Computed values

Formula  Space group  Case  Functional  Remark  Result  experimental value
K2Mn2CrO6  C2  -  r2SCAN+U  -  calculated bandgap energy 1.3 eV  -
Fe<sub>2</sub>SbSe<sub>3</sub>  #6  -  r2SCAN  -  plasma frequency 2.22 eV; RMS Fermi velocity 2.64 ×10⁵ m/s; λ × ρ<sub>0</sub> 28.1 ×10⁻¹⁶ Ω m²; plasma frequency along the direction where it is lowest 1.53 eV; largest intraband plasma frequency 2.74 eV; resistivity–mean free path product along the best axis 17.6 ×10⁻¹⁶ Ω m²  -
SmUO<sub>4</sub>  #166  -  r2SCAN+U  -  m<sub>e</sub>* 14.00 m0  -
C<sub>2</sub>N<sub>2</sub>Se  #64  external pressure of 2 GPa  rVV10  -  V/N 18 A^3/atom  C2N2Se (Pbca) at ambient pressure: volume = 18.94 Å³/atom (200 K, diffraction)
LiEuCu2F8  I422  -  r2SCAN shifted to the HSE06 gap  -  refractive index extrapolated to infinite wavelength 1.55; high-frequency dielectric constant 2.40; index of refraction at 589 nm 1.57; long-wavelength Δn 0.034; birefringence Δn at 589 nm 0.039; Abbe number (ν<sub>d</sub>) 36  -
Zr(10-11) on NaN<sub>3</sub>(01-12)  -  -  r2SCAN+rVV10  this method failed a lab check: work of separation  work per unit area to separate the interface into two free surfaces 3.01 J/m^2  -
Tl<sub>3</sub>Al<sub>2</sub>(PO<sub>4</sub>)<sub>3</sub>  #62  -  r2SCAN  -  electron effective mass m<sub>e</sub>* along the a direction 0.49 m0; m<sub>e</sub>* along c 0.76 m0; electron m* (∥ b) 4.0 m0  -
VAsO<sub>2</sub>Cl  #11  -  r2SCAN+U  -  As quadrupolar coupling constant C<sub>Q</sub> (absolute value) 183 MHz; highest As NQR frequency 94.2 MHz; electric field gradient (EFG) V<sub>zz</sub> at chlorine nuclei -4.31 ×10²¹ V/m²; Cl quadrupolar asymmetry parameter η<sub>Q</sub> 0.28; Cl quadrupolar coupling constant C<sub>Q</sub> (absolute value) 8.51 MHz; highest Cl NQR frequency 4.31 MHz  -
Rb<sub>2</sub>Po<sub>5</sub>  #12  -  r2SCAN+rVV10  -  N(E<sub>F</sub>) with SOC 0.08 per eV per atom  -
RbAu2Ga  Pmna  -  r2SCAN  -  V/N 26 A^3/atom  -
Ca<sub>6</sub>In<sub>5</sub>Ge  #65  -  r2SCAN  -  volume-specific absorption cross-section σ<sub>abs</sub>/V of a small sphere in H₂O (400–700 nm) 24 μm²/μm³; volume-specific absorption cross-section σ<sub>abs</sub>/V of a small sphere in H₂O (700–1350 nm) 4.9 μm²/μm³  -
LaAgSb<sub>2</sub>  #129  -  r2SCAN+rVV10  -  volume-specific absorption cross-section σ<sub>abs</sub>/V of a small sphere in H₂O (400–700 nm) 12 μm²/μm³; volume-specific absorption cross-section σ<sub>abs</sub>/V of a small sphere in H₂O (700–1350 nm) 7.3 μm²/μm³  -
LiZnCrF6  P-31c  -  HSE06  -  maximum absolute local magnetic moment on Cr (atomic-sphere integration) 2.44 μB  -
CaB<sub>4</sub>O<sub>6</sub>F<sub>2</sub>  #2  mobile holes (h⁺)  r2SCAN + SOC  The holes are so heavy that they may hop rather than move in bands, which the calculation assumes  Seebeck coefficient α for a doping density of 1e+18/cm³ at 600 K 822 μV/K; Seebeck coefficient α for a doping density of 1e+19/cm³ at 600 K 624 μV/K; Seebeck coefficient α for a doping density of 1e+20/cm³ at 600 K 425 μV/K; Seebeck coefficient α for a doping density of 1e+21/cm³ at 600 K 221 μV/K  -
BaMnFeF7  P21/c  (011) surface, ending in F over F, half a plane of F and BaFeF, from the bulk band edges  HSE06  -  surface electron affinity χ 4.1 eV  -
Sr<sub>4</sub>YbF<sub>10</sub>  #139  -  r2SCAN  -  Sr 4d partial density of states at the Fermi level per eV per Sr atom 0.001; Yb 5d partial density of states at the Fermi level per eV per Yb atom 0.001; Yb 4f partial density of states at the Fermi level per eV per Yb atom 2.04; F 2p partial density of states at the Fermi level per eV per F atom 0.001  -